Simulation summary

At the DFT (r2SCAN) level, Ag2B2Se3S (space group C2) shows an electronic permittivity of 7.92, an ionic permittivity of 2.37, a refractive index of 2.81, a birefringence of 0.184, a reflectance below the gap of 0.226 and an electronic polarisability of 24.3 Å³ per formula unit.
According to DFT (r2SCAN), RhPS (space group Pca21) has an electronic permittivity of 15.2, an ionic permittivity of 2.79, a refractive index of 3.90, a birefringence of 0.018, a reflectance below the gap of 0.350 and an electronic polarisability of 8.96 Å³ per formula unit.
According to hybrid DFT (HSE06), ZrAsO4F (space group C2/m) has an electronic permittivity of 3.29, a refractive index of 1.81, a birefringence of 0.051, a reflectance below the gap of 0.084 and an electronic polarisability of 9.39 Å³ per formula unit.
Experiment gives Ta2O5 (phase not stated) an electronic permittivity of 4.84 (refractive index squared). At the r²SCANh level, B-Ta2O5 shows an electronic permittivity of 4.86, a lowest optical vibration at Γ of 87 cm⁻¹ and a highest vibration at Γ, with the longitudinal shift of 1003 cm⁻¹.
At the hybrid DFT (HSE06) level, PdCaF5 (space group C2/c) shows an electronic permittivity of 2.68, a refractive index of 1.64, a birefringence of 0.207, a reflectance below the gap of 0.058 and an electronic polarisability of 9.24 Å³ per formula unit.
At the hybrid DFT (HSE06) level, NH4CdPO4·H2O (space group Pnma) shows an electronic permittivity of 2.57, a refractive index of 1.60, a birefringence of 0.036, a reflectance below the gap of 0.054 and an electronic polarisability of 10.4 Å³ per formula unit.
According to hybrid DFT (HSE06), NbBaF6 (space group C2/m) has an electronic permittivity of 2.37, a refractive index of 1.54, a birefringence of 0.035, a reflectance below the gap of 0.045 and an electronic polarisability of 9.11 Å³ per formula unit.
According to DFT (r2SCAN), GaScO3 (space group R3c) has an electronic permittivity of 4.27, a lowest optical vibration at Γ of 175 cm⁻¹, a highest vibration at Γ, with the longitudinal shift of 719 cm⁻¹ and a mean frequency of the polar vibrations of 314 cm⁻¹.
According to DFT (r2SCAN), Ga2GeS (space group I-42d) has an electronic permittivity of 11.1, an ionic permittivity of 4.17, a refractive index of 3.33, a birefringence of 0.153, a reflectance below the gap of 0.290 and an electronic polarisability of 16.2 Å³ per formula unit.
At the DFT (r2SCAN) level, CaNa2P4O12 (space group P4/nbm) shows an electronic permittivity of 2.50, a lowest optical vibration at Γ of 50 cm⁻¹ and a highest vibration at Γ, with the longitudinal shift of 1354 cm⁻¹.
According to r²SCANh, Sn3W2O9 (space group C2) has an electronic permittivity of 5.36, a lowest optical vibration at Γ of -83 cm⁻¹ and a highest vibration at Γ, with the longitudinal shift of 979 cm⁻¹.
According to r²SCAN and r²SCAN+rVV10, RbErZnTe3 (space group Cmcm) has an electronic permittivity of 6.19, an ionic permittivity of 5.46, a refractive index of 2.49, a birefringence of 0.429, a reflectance below the gap of 0.182 and an electronic polarisability of 30.2 Å³ per formula unit.
According to DFT (r2SCAN), Al2Sn(BO3)2F2 (space group I41/amd) has an electronic permittivity of 2.44, an ionic permittivity of 3.05, a refractive index of 1.56, a birefringence of 0.013, a reflectance below the gap of 0.048 and an electronic polarisability of 14.0 Å³ per formula unit.
At the hybrid DFT (HSE06) level, Ag2SiS3 (space group Cc) shows an electronic permittivity of 5.73, a refractive index of 2.39, a birefringence of 0.087, a reflectance below the gap of 0.169 and an electronic polarisability of 18.6 Å³ per formula unit.
At the r²SCAN+rVV10 and HSE06 level, PdH2S4O14 (space group P21/c) shows an electronic permittivity of 2.64, an ionic permittivity of 2.36, a refractive index of 1.63, a birefringence of 0.035, a reflectance below the gap of 0.057 and an electronic polarisability of 21.3 Å³ per formula unit.
According to hybrid DFT (HSE06), Zn2SeS (space group P3m1) has an electronic permittivity of 5.53, a refractive index of 2.35, a birefringence of 0.021, a reflectance below the gap of 0.163 and an electronic polarisability of 12.1 Å³ per formula unit.
Measurements on Cr2MgO4 (Fd-3m) find a refractive index of 2 (picrochromite, cubic, at 589 nm). According to hybrid DFT (HSE06), Cr2MgO4 (space group Fd-3m) has an electronic permittivity of 3.95, a refractive index of 1.99, a birefringence of 0.000, a reflectance below the gap of 0.109 and an electronic polarisability of 8.60 Å³ per formula unit.
According to hybrid DFT (HSE06), AlPSe4 (space group C2/c) has an electronic permittivity of 4.92, a refractive index of 2.22, a birefringence of 0.377, a reflectance below the gap of 0.143 and an electronic polarisability of 22.7 Å³ per formula unit.
Experiment gives TaLaO4 (P21/c) an electronic permittivity of 4.63 (monoclinic P21/c, ceramic, 300 K, infrared reflectivity fit). At the DFT (r2SCAN) level, monoclinic TaLaO4 shows an electronic permittivity of 4.73, an ionic permittivity of 58.5, a refractive index of 2.17, a birefringence of 0.051, a reflectance below the gap of 0.137 and an electronic polarisability of 10.8 Å³ per formula unit.
At the hybrid DFT (HSE06) level, TiMoTe3F (space group P3m1) shows an electronic permittivity of 16.7, a refractive index of 4.09, a birefringence of 2.248, a reflectance below the gap of 0.369 and an electronic polarisability of 27.0 Å³ per formula unit.
According to hybrid DFT (HSE06), luzonite AlGa3As4 has an electronic permittivity of 10.1, a refractive index of 3.18, a birefringence of 0.000, a reflectance below the gap of 0.272 and an electronic polarisability of 32.8 Å³ per formula unit.
According to r²SCAN and r²SCAN+rVV10, Bi2Sr2O2Te3 (space group C2/m) has an electronic permittivity of 11.5, an ionic permittivity of 27.1, a refractive index of 3.38, a birefringence of 1.527, a reflectance below the gap of 0.296 and an electronic polarisability of 46.6 Å³ per formula unit.
According to DFT (r2SCAN), Cu3KTe2 (space group C2/m) has an electronic permittivity of 8.00, an ionic permittivity of 5.98, a refractive index of 2.83, a birefringence of 0.592, a reflectance below the gap of 0.228 and an electronic polarisability of 23.6 Å³ per formula unit.
At the DFT (r2SCAN) level, Al3LuC3 (space group P63/mmc) shows an electronic permittivity of 9.80, a refractive index of 3.13, a birefringence of 0.104, a reflectance below the gap of 0.266, an electronic polarisability of 15.1 Å³ per formula unit and a highest polar longitudinal frequency of 847 cm-1.
According to DFT (r2SCAN), Ga3LaCaO7 (space group Cmm2) (remark: has imaginary modes) has an electronic permittivity of 3.46, a refractive index of 1.86, a birefringence of 0.048, a reflectance below the gap of 0.090, an electronic polarisability of 17.9 Å³ per formula unit and a highest polar longitudinal frequency of 807 cm-1.
At the r²SCAN and HSE06 level, Ca4EuO10B3 (space group Cm) shows an electronic permittivity of 2.95, an ionic permittivity of 7.55, a refractive index of 1.72, a birefringence of 0.027, a reflectance below the gap of 0.070 and an electronic polarisability of 21.2 Å³ per formula unit.
According to hybrid DFT (HSE06), double perovskite In2MnNiO6 has an electronic permittivity of 5.72, a refractive index of 2.39, a birefringence of 0.057, a reflectance below the gap of 0.168 and an electronic polarisability of 15.2 Å³ per formula unit.
According to r²SCAN+U and HSE06, MnH2S2O8 (space group P21/c) has an electronic permittivity of 2.35, an ionic permittivity of 2.89, a refractive index of 1.53, a birefringence of 0.052, a reflectance below the gap of 0.044 and an electronic polarisability of 11.7 Å³ per formula unit.
At the PBEsol+U level, RuAlO4 (space group P21/c) shows an electronic permittivity of 11.8, an ionic permittivity of 13.1, a refractive index of 3.44, a birefringence of 0.586, a reflectance below the gap of 0.302 and an electronic polarisability of 11.0 Å³ per formula unit.
According to DFT (r2SCAN), BaLa2PdO5 (space group P4/mbm) has an electronic permittivity of 5.24, an ionic permittivity of 24.0, a refractive index of 2.29, a birefringence of 0.093, a reflectance below the gap of 0.153 and an electronic polarisability of 19.7 Å³ per formula unit.
According to hybrid DFT (HSE06), chalcopyrite AlCuS2 has an electronic permittivity of 5.43, a lowest optical vibration at Γ of 79 cm⁻¹ and a highest vibration at Γ, with the longitudinal shift of 498 cm⁻¹.
At the hybrid DFT (HSE06) level, CoGa2Se4 (space group I-4) shows an electronic permittivity of 6.71, a refractive index of 2.59, a birefringence of 0.014, a reflectance below the gap of 0.196 and an electronic polarisability of 26.2 Å³ per formula unit.